Computed values

| compound | symmetry | case | theory | remark | ω$_{max}$(Γ) [cm^-1] | observed |
|---|---|---|---|---|---|---|
| Ruddlesden-Popper K$_3$Mn$_2$F$_7$ | - | - | r2SCAN+U | without LO-TO splitting | 431 | - |
| Rb$_2$AlF$_6$ | P$\bar{3}$m1 | - | DFT-PBEsol | without LO-TO splitting | 554 | - |
| Co$_3$NiRu$_4$ | Im$\bar{3}$m | - | DFT-PBEsol | without LO-TO splitting | 271 | - |
| Sc$_2$Ti$_3$N$_4$ | P$\bar{3}$m1 | - | SevenNet-0 (machine-learned potential) | without LO-TO splitting | 571 | - |
| CaTiIr | P4/nmm | - | PET-OMat-S (machine-learned potential) | without LO-TO splitting | 282 | - |
| Fe3Co4Si2 | P-3m1 | - | SevenNet-l3i5 (machine-learned potential) | without LO-TO splitting | 299 | - |
| TaNbW$_2$Si$_4$C$_8$ | Cm | - | PET-OMAD-S (machine-learned potential) | without LO-TO splitting | 778 | - |
| Sr$_2$GaNbO$_6$ | C2/m | - | DFT-r2SCAN | without LO-TO splitting | 835 | - |
| SrCuGe3 | I4mm | - | DFT-PBEsol | without LO-TO splitting | 223 | - |
| Pd$_2$CuSn | P4/mmm | at p = 6 GPa | vdW-DF3-opt1 | without LO-TO splitting | 223 | - |
| TiMoRu$_6$ | P4/mmm | - | PET-OMat-S (machine-learned potential) | without LO-TO splitting | 207 | - |
| Lu$_3$CuO$_6$ | P$\bar{1}$ | - | HSE12 | without LO-TO splitting | 669 | - |
| Sn3Si5 | R3m | - | MACE-MPA-0 (machine-learned potential) | without LO-TO splitting | 401 | - |
| chalcopyrite AgGaS$_2$ | I$\bar{4}$2d | +2.4% strain applied along the [110] axis | DFT-PBEsol | without LO-TO splitting | 352 | unstrained AgGaS2 (I-42d): highest zone-centre phonon = 368 cm⁻¹ (a transverse E mode) |
| BaRhIrSn$_2$ | I$\bar{4}$m2 | - | PET-OMat-S (machine-learned potential) | without LO-TO splitting | 201 | - |
| AgSbF$_6$ | R$\bar{3}$ | at p = 12 GPa | HISS | without LO-TO splitting | 717 | - |
| Mg$_3$Zn$_2$O$_5$ | C2/m | biaxial ε$_∥$ = +1.5%, (010) plane | DFT-PBEsol | without LO-TO splitting | 533 | - |
| Ag$_2$ScInS$_4$ | I$\bar{4}$ | +2.4% shear deformation between [001] and [100] | DFT-PBEsol | without LO-TO splitting | 348 | - |
| LuTa$_7$O$_{19}$ | P$\bar{6}$c2 | - | DFT-r2SCAN | without LO-TO splitting | 991 | - |
| Pt2Si | I4/mmm | +2% uniaxial strain along [001] | rev-vdW-DF2 | without LO-TO splitting | 332 | - |
| KSrHgAs | F$\bar{4}$3m | - | DFT-r2SCAN | without LO-TO splitting | 147 | - |
| Cs$_2$CuMnCl$_6$ | I4/mmm | - | DFT-PBEsol | without LO-TO splitting | 333 | - |
| Mn$_5$ZnGa$_2$ | I4/mmm | - | MACE-MPA-0 (machine-learned potential) | without LO-TO splitting | 241 | - |
| MgSc$_2$Br$_6$ | C2/m | - | rVV10 | without LO-TO splitting | 273 | - |